Calculated properties

r2SCAN gives GaInAsSb (Cm) a unit-cell edge length a of 16.11 Å, a lattice parameter b of 4.302 Å, a length of lattice vector c of 10.32 Å and a lattice parameter β (conventional cell) of 105.9 degrees.
r2SCAN predicts that Zn₄Hg₂STe₅ (P1) has a unit-cell edge length a of 4.354 Å, a lattice parameter b of 8.695 Å and a length of lattice vector c of 9.741 Å.
rev-vdW-DF2 gives scheelite WCaO₄ a unit-cell edge length a of 5.247 Å and a length of lattice vector c of 11.361 Å. When it is measured, a = 5.25, c = 11.4 Å (scheelite).
HSE06 gives MgCd2ZnSe4 (Pm) a unit-cell edge length a of 6.919 Å, a lattice parameter b of 4.227 Å and a length of lattice vector c of 7.345 Å.
r2SCAN predicts that ScCoZn (Imma) (+1% biaxial strain in the (100) plane) has a unit-cell edge length a of 4.962 Å, a lattice parameter b of 5.220 Å, a length of lattice vector c of 6.837 Å, a volumetric mass density of 6.349 g/cc, a nearest-neighbor distance averaged over all atoms of 2.592 Å and a d_min(Co–first shell) of 2.483 Å.
r2SCAN gives HfGeO₄ (Cmmm) a unit-cell edge length a of 6.486 Å, a lattice parameter b of 6.624 Å, a length of lattice vector c of 3.044 Å, a volumetric mass density of 8.001 g/cc, a nearest-neighbor distance averaged over all atoms of 1.932 Å and a shortest interatomic distance of 1.883 Å.
PBE gives Cu2O(SO4) (C2/m) a unit-cell edge length a of 9.526 Å, a lattice parameter b of 6.436 Å, a length of lattice vector c of 7.937 Å and an angle β between lattice vectors a and c of 123.91 degrees. As measured, it has a = 9.37, b = 6.319, c = 7.639 Å (on the paper's own axes).
r2SCAN+D3(BJ) gives Re₃W₂S₆Se₄ (Cm) a unit-cell edge length a of 15.74 Å, a lattice parameter b of 3.168 Å, a length of lattice vector c of 11.37 Å, a volumetric mass density of 8.417 g/cc, a nearest-neighbor distance averaged over all atoms of 2.414 Å and a lattice parameter β (conventional cell) of 92.74 degrees.
r2SCAN gives delafossite GaCuO₂ (at 5 GPa) a unit-cell edge length a of 2.930 Å, a length of lattice vector c of 17.08 Å, a volumetric mass density of 6.483 g/cc, a nearest-neighbor distance averaged over all atoms of 1.870 Å, a d_min(O–first shell) of 1.837 Å and a maximum first-shell bond length around oxygen of 1.970 Å. In experiments on GaCuO2 (R-3m) at ambient pressure, the density is 6.034 g/cm³ (X-ray). In experiments on GaCuO2 (delafossite, R-3m) at ambient pressure, a = 2.977, c = 17.171 Å.
r2SCAN gives Se substituting for Br in a sheet of CdMn2Br6 (1 in 24) a unit-cell edge length a of 6.753 Å, a thickness between the outermost atoms of 3.214 Å, a mean dopant–neighbour distance over the 3 closest atoms of 2.568 Å and a relative change in area per atom of -0.825 %.
r2SCAN+D3(BJ) predicts that 18R-SnSe2 (R-3m) has a unit-cell edge length a of 3.826 Å, a length of lattice vector c of 55.93 Å, a volumetric mass density of 5.832 g/cc and a nearest-neighbor distance averaged over all atoms of 2.713 Å. When SnSe2 (trigonal, P-3m1) is measured, the density is 6.01 g/cm³.
r2SCAN gives Ga₂In₃As₄Sb (R3m) (+1% biaxial strain in the (0001) plane) a unit-cell edge length a of 4.303 Å, a length of lattice vector c of 52.19 Å, a volumetric mass density of 5.390 g/cc, a nearest-neighbor distance averaged over all atoms of 2.567 Å, a d_min(As–first shell) of 2.455 Å and a maximum first-shell bond length around arsenic of 2.651 Å.
r2SCAN predicts that RhKCs₂Cl₆ (Fm-3m) has a unit-cell edge length a of 10.65 Å, a volumetric mass density of 3.414 g/cc and a nearest-neighbor distance averaged over all atoms of 2.701 Å.
r2SCAN gives W₃TiHf₂C₂ (P3m1) (+1.5% biaxial strain in the (0001) plane) a unit-cell edge length a of 3.095 Å, a length of lattice vector c of 14.64 Å, a volumetric mass density of 13.40 g/cc, a nearest-neighbor distance averaged over all atoms of 2.365 Å, a d_min(W–first shell) of 2.135 Å and a maximum first-shell bond length around tungsten of 2.148 Å.
r2SCAN gives Nb₃B₄ (Immm) a unit-cell edge length a of 3.144 Å, a lattice parameter b of 3.301 Å, a length of lattice vector c of 14.10 Å, a volumetric mass density of 7.309 g/cc, a nearest-neighbor distance averaged over all atoms of 2.071 Å and a d_min(Nb–first shell) of 2.370 Å. In experiments on it, a = 3.137, b = 3.305, c = 14.82 Å (diffraction, on the paper's own axes) and the density is 7.333 g/cm³ (D7b, orthorhombic, calculated from the unit cell).
PBEsol predicts that B₃P₂Sb (Imm2) has a unit-cell edge length a of 3.348 Å, a lattice parameter b of 10.06 Å, a length of lattice vector c of 4.762 Å, a volumetric mass density of 4.478 g/cc, a nearest-neighbor distance averaged over all atoms of 1.994 Å and a d_min(B–first shell) of 1.948 Å.
r2SCAN gives AlAuTi (P6₃/mmc) a unit-cell edge length a of 4.418 Å, a length of lattice vector c of 5.756 Å, a volumetric mass density of 9.279 g/cc and a nearest-neighbor distance averaged over all atoms of 2.660 Å. In experiments on AlAuTi (P63/mmc), a = 4.41 Å (diffraction).
r2SCAN predicts that AlMg₃Ba₂ (R-3m) has a unit-cell edge length a of 6.428 Å, a length of lattice vector c of 15.90 Å, a volumetric mass density of 3.280 g/cc and a nearest-neighbor distance averaged over all atoms of 3.396 Å.
HSE06 predicts that AgCuFr₂O₄ (Amm2) has a unit-cell edge length a of 5.700 Å, a lattice parameter b of 5.521 Å, a length of lattice vector c of 12.47 Å, a volumetric mass density of 5.766 g/cc, a nearest-neighbor distance averaged over all atoms of 2.139 Å and a d_min(O–first shell) of 1.823 Å.
HSE06 predicts that AlBAs2 (P-4m2) (+1.5% biaxial strain in the (001) plane) has a unit-cell edge length a of 3.707 Å, a length of lattice vector c of 10.66 Å, a volumetric mass density of 4.254 g/cc, a nearest-neighbor distance averaged over all atoms of 2.256 Å, a d_min(B–first shell) of 2.173 Å and a maximum first-shell bond length around boron of 2.174 Å.
r2SCAN predicts that B2 GaRh has a unit-cell edge length a of 3.003 Å. In experiments on it, a = 3.01 Å (CsCl type).
r2SCAN predicts that magnesium at the titanium position in Cu₂Ti (Fd-3m) (1 in 8) has a unit-cell edge length a of 6.874 Å, a mean dopant–neighbour distance over the 16 closest atoms of 2.899 Å and a volume change per atom of 0.339 %.
r2SCAN+rVV10 predicts that As₂SbTe₃ (P-3m1) has a unit-cell edge length a of 4.114 Å, a length of lattice vector c of 23.54 Å, a volumetric mass density of 6.301 g/cc and a nearest-neighbor distance averaged over all atoms of 2.873 Å.
PBEsol predicts that Mn₅Au₆ (Immm) has a unit-cell edge length a of 4.336 Å, a lattice parameter b of 6.397 Å, a length of lattice vector c of 12.71 Å, a volumetric mass density of 13.72 g/cc, a nearest-neighbor distance averaged over all atoms of 2.656 Å and a d_min(Au–first shell) of 2.602 Å.